Simulation summary

Ba2MgGe2O7 [P-421m], at 300 K | DFT-r2SCAN | phonon frequency at 50% of cumulative κ_lat (grain size 100 nm): 53 cm-1 | phonon frequency at 90% of cumulative κ_lat (grain size 100 nm): 311 cm-1
CaLaPdZn [F-43m, No. 216] | DFT-r2SCAN | calculated VBM–CBM gap: 0.00 eV
Ba3Ag3Sn [C2/m, No. 12] | DFT-r2SCAN | average atomic basin volume of barium from Bader analysis: 33.0 Å^3 | average atomic basin volume of silver from Bader analysis: 36.4 Å^3 | average atomic basin volume of tin from Bader analysis: 39.9 Å^3
Ag2Al2TeSe3 [C2, No. 5] | r²SCAN+rVV10 shifted to the HSE06 gap | calculated onset energy in excess of the band gap E_g: 0.17 eV | direct-transition absorption onset at α = 10 × 10⁴ cm⁻¹: 3.52 eV | optical absorption coefficient for vertical transitions at a wavelength of 589 nm: 0.00 per μm | ideal solar cell efficiency η (thickness L = 0.5 μm, direct absorption): 14.8 %
BaP4Te2 [Pnma], Ge on P's site, site 4c at 0.38 0.25 0.12, in the growth that favours it most | r²SCAN+rVV10 with HSE06 band edges | formation energy at the VBM for charge state +1: 0.74 eV | formation energy at the VBM for charge state 0: 0.97 eV | formation energy at the VBM for charge state -1: 1.30 eV
In7Sn2 [P-31m, No. 162], (11-20) biaxial strain, ε = +1.6% | DFT-HSE06 | lowest zone-centre optic mode frequency (negative when imaginary): 27.64 cm-1
Hf2NbC3 [P-3m1] | DFT-r2SCAN | F_vib(50 K): 69 meV/atom | F_vib(100 K): 67 meV/atom | F_vib(200 K): 58 meV/atom | F_vib(298 K): 42 meV/atom | F_vib(600 K): -43 meV/atom | F_vib(1000 K): -211 meV/atom
Ti3Cu4Ga2 [P-62m, No. 189] | DFT-PBEsol | ρ(300 K): 49.3 μΩ·cm
CsOsO3N [Pnma] | DFT-r2SCAN | bandgap (r2SCAN, SOC not included): 3.33 eV
NiCuSn [P42/mmc] | DFT-r2SCAN | DOS at E_F with SOC: 0.40 per eV per atom
Mo2O4(P2O7) [Pnma, No. 62], interstitial copper (Cu_i), at the defect's most favorable μ limit | r²SCAN with HSE06 band edges (remark: further charges may be stable) | formation energy at the VBM for charge state +2: -3.78 eV | formation energy at the VBM for charge state +1: -1.79 eV
CdSnAsP [I2_12_12_1, No. 24] | DFT-HSE06 | calculated VBM–CBM gap: 0.75 eV
C4H10N12O8 [C2/c, No. 15], at 6 GPa | r²SCAN+D3(BJ) | mean atomic volume: 8.0 Å3/atom [experiment: C4H10N12O8 (C2/c) at ambient pressure: volume = 10.27 Å³/atom (296 K, diffraction)]
TlYSe2 [R-3m, No. 166] | r²SCAN+rVV10 | Y–Se nearest-neighbor distance: 2.87 Å | Tl–Se nearest-neighbor distance: 3.29 Å
InSbS [Cm, No. 8] | r²SCAN+rVV10 | shear modulus μ: 20.4 GPa | Young's modulus: 51.3 GPa | transverse contraction ratio: 0.25 | D_calc: 5.36 g/cc | bulk modulus: 31.8 GPa | A^U: 1.2
α-PtO2 [P6_3mc, No. 186], oxygen vacancy (VO), Wyckoff 2a, (x, y, z) = (0, 0, 0.11), μ_i fixed by the compound's decomposition products | r²SCAN+rVV10 with HSE06 band edges | midgap formation energy: 1.79 eV